DFT results

compound & symmetry & case & method & remark & result & measured \\
\hline
AuI & - & 2D form & DFT (LDA) & - & calculated smallest direct gap 2.227 eV & - \\
tetragonal Cs$_{2}$CuPdF$_{6}$ & I4/mmm, no. 139 & - & r2SCAN+rVV10 & - & density 5.79 g/cm³; cohesive energy 3.82 eV/atom & - \\
triclinic LiUO$_{2}$(BO$_{3}$) & P1, no. 1 & - & DFT-PBEsol & - & volume 12.0 Å³ per atom & LiUO2(BO3) (P21/c): volume = 12.58 Å³/atom (diffraction) \\
orthorhombic KPd$_{3}$Se$_{3}$ & Imma, no. 74 & - & r2SCAN+rVV10 & - & volume 24.0 Å³ per atom & - \\
rhombohedral Cs$_{2}$PbBi$_{2}$Te$_{5}$ & R-3m, no. 166 & - & r2SCAN+rVV10 & - & magnetic moment 0.00 μB per atom & - \\
monoclinic Cr$_{5}$Te$_{8}$ & - & - & DFT-PBE & - & density 6.43 g/cm³; energy above competing phases -8 meV/atom; cohesive energy 3.27 eV/atom; states at Fermi level 0.33 per eV per atom & - \\
rhombohedral NaRaSF & R-3m, no. 166 & - & DFT-r2SCAN & - & magnetic moment 0.00 μB per atom & - \\
α-GeTe & - & (11-20) in-plane biaxial strain of +3%, no out-of-plane cell relaxation & DFT-PBEsol & without LO-TO splitting & highest zone-center phonon 132 cm⁻¹ & unstrained GeTe (rhombohedral, R3m): highest zone-centre phonon = 140 cm⁻¹ (A1 mode, Raman) \\
zinc-blende BP & F-43m & - & HSE06@PBE & - & calculated band gap 1.96 eV & band gap = 2.1 eV (indirect) \\
trigonal CdZn$_{2}$Se$_{2}$Te & P3m1, no. 156 & - & DFT-PBEsol & - & calculated band gap 0.50 eV & - \\
hexagonal Dy$_{2}$Mg$_{2}$AuGe$_{3}$ & P6$_{3}$/mmc, no. 194 & - & DFT-r2SCAN & - & density 7.38 g/cm³; energy above competing phases 37 meV/atom; states at Fermi level 0.27 per eV per atom & - \\
γ′-Ni$_{3}$Al & Pm-3m, no. 221 & - & DFT-PBE & - & formation energy -0.43 eV per atom & formation enthalpy = -36.6 kcal/mol (L1_2) \\
rhombohedral PbCdF$_{6}$ & R-3, no. 148 & - & r2SCAN+rVV10 & - & density 6.07 g/cm³; energy above competing phases -2 meV/atom; cohesive energy 3.49 eV/atom & - \\
CaNi2Si2 & I4/mmm & wavelength: 633, thickness: 10 & DFT-PBEsol & - & yellowness b* 7; chroma C* 8; share of sunlight that a flat surface absorbs 38 %; transmittance of daylight through a film 10 nm thick 43 %; width of the hyperbolic range of photon energy 0.00 eV; contrast of the reflectance between polarisations at 633 nm 4 points & - \\
tetragonal Ga$_{2}$AlAs$_{3}$ & I-4m2, no. 119 & - & DFT-PBE & - & lattice constant a 4.072 Å; lattice constant c 17.26 Å & - \\
CsMn2P2 & I4/mmm & - & r2SCAN, from the Fermi surface & - & mean plasma frequency 1.63 eV & - \\
orthorhombic Li$_{2}$CoRhO$_{4}$ & Pmc2$_{1}$, no. 26 & - & r2SCAN+U & - & volume 9.4 Å³ per atom & - \\
rhombohedral VMoF$_{6}$ & R-3, no. 148 & - & DFT-r2SCAN & - & calculated least direct gap 0.72 eV & - \\
CaO & - & - & DFT-PBEsol & - & hole mass (harmonic mean over directions) 0.818 m_e; shear modulus (Hill average) 80.17 GPa; Young's modulus (Hill average) 195.4 GPa; elastic constant C11 229.9 GPa; elastic constant C12 58.75 GPa & shear modulus = 76.1 GPa (lime, polycrystal, 298 K, 98% dense, ultrasonic interferometry), Young's modulus = 200 GPa (ceramic), C11 = 223 GPa (NaCl type, single crystal, 298 K), C12 = 57.67 GPa (B1) \\
YPt2Sn & P63/mmc & - & the RPA on formation and cohesion (on PBEsol's orbitals) & from white Sn & formation energy by the RPA -1.08 eV per atom & - \\
rocksalt BaO & - & - & DFT-r2SCAN & - & density 5.98 g/cm³; energy above competing phases -511 meV/atom; cohesive energy 5.20 eV/atom & density = 5.992 g/cm³ (rock salt, 298 K, X-ray density), cohesive energy = 5.09 eV per atom \\
Sc$_{2}$InC MAX phase & - & - & r2SCAN+rVV10 & - & calculated band gap 0.00 eV & - \\
InAl2N3 & I-4m2 & - & DFT-PBEsol & - & calculated band gap 1.70 eV & - \\
trigonal Ba$_{2}$SiH$_{6}$ & P3m1, no. 156 & - & DFT-r2SCAN & - & volume 16.2 Å³ per atom & - \\